{"compound": "Pd2Ge", "space_group": "I4/mmm", "method": "r²SCAN", "electrons per atom (filled shells, Pd 4d)": 9.3, "band centre from the Fermi level (filled shells, Pd 4d) [eV]": -3.67, "electrons per atom (filled shells, Ge 4s)": 1.4, "band centre from the Fermi level (filled shells, Ge 4s) [eV]": -9.56, "electrons per atom (filled shells, Ge 4p)": 2.7, "band centre from the Fermi level (filled shells, Ge 4p) [eV]": -4.36}
{"compound": "Sn11ReO24", "space_group": "Pmmm", "method": "r²SCAN", "density [g/cm³]": 7.19, "energy above competing phases [meV/atom]": 21, "cohesive energy [eV/atom]": 4.93}
{"compound": "L12 FePd3", "method": "r²SCAN", "energy of formation [eV/atom]": -0.15, "lab value": "formation enthalpy = -63.99 kJ/mol (high-temperature direct synthesis calorimetry)"}
{"compound": "BiZnInF6", "space_group": "P312", "method": "r²SCAN", "field gradient Vzz (F) [×10²¹ V/m²]": -5.28, "field gradient's asymmetry (F)": 0.79}
{"compound": "Pt5Cu", "space_group": "P-62m", "method": "HSE06", "density of states within about 0.2 eV of the Fermi level [states/eV per atom]": 1.195}
{"compound": "half-Heusler TaCoSn", "space_group": "F-43m", "system": "Co vacancy", "method": "r2SCAN with HSE06 band edges", "zero phonon line (electron capture at charge +2) [eV]": 1.21, "relaxation energy (electron capture at charge +2) [eV]": 0.05, "emission peak if radiative (electron capture at charge +2) [eV]": 1.16, "emission width at 300 K (electron capture at charge +2) [eV]": 0.12}
{"compound": "Y4CuIn3", "space_group": "P4/mmm", "method": "r²SCAN", "states at the Fermi level [per eV per atom]": 0.60}
{"compound": "NaBS2O8", "space_group": "P2/c", "system": "Na vacancy, in the growth that favours it most", "method": "r2SCAN with HSE06 band edges", "remark": "further charges may be stable", "formation energy with Fermi level at valence band top (charge 0) [eV]": 1.06, "formation energy with Fermi level at valence band top (charge -1) [eV]": 3.27}
{"compound": "ZrNb2Te6", "space_group": "C2/m", "method": "HSE06+D3(BJ)", "remark": "doubtful: it includes the strain energy of another functional's geometry", "energy of formation [eV/atom]": -0.63}
{"compound": "Sr2Bi2O5", "space_group": "P21/m", "system": "N on O's site, site 2e at 0.52 0.25 0.75", "method": "HSE06", "transition level above valence band (+3/+2) [eV]": 0.09, "transition level below conduction band (+3/+2) [eV]": 3.12, "transition level above valence band (0/-1) [eV]": 1.24, "transition level below conduction band (0/-1) [eV]": 1.97}
{"compound": "AgCuCdSiTe4", "space_group": "I-4", "system": "P_Si, in the growth environment that most promotes this defect", "method": "r2SCAN+rVV10 with HSE06 band edges", "formation energy with Fermi level in mid gap [eV]": 1.49}
{"compound": "Sc9Zr4Al11", "space_group": "Cmmm", "method": "r²SCAN", "resistivity times mean free path along worst axis [×10⁻¹⁶ Ω m²]": 44.4, "spin polarisation of current [%]": 6}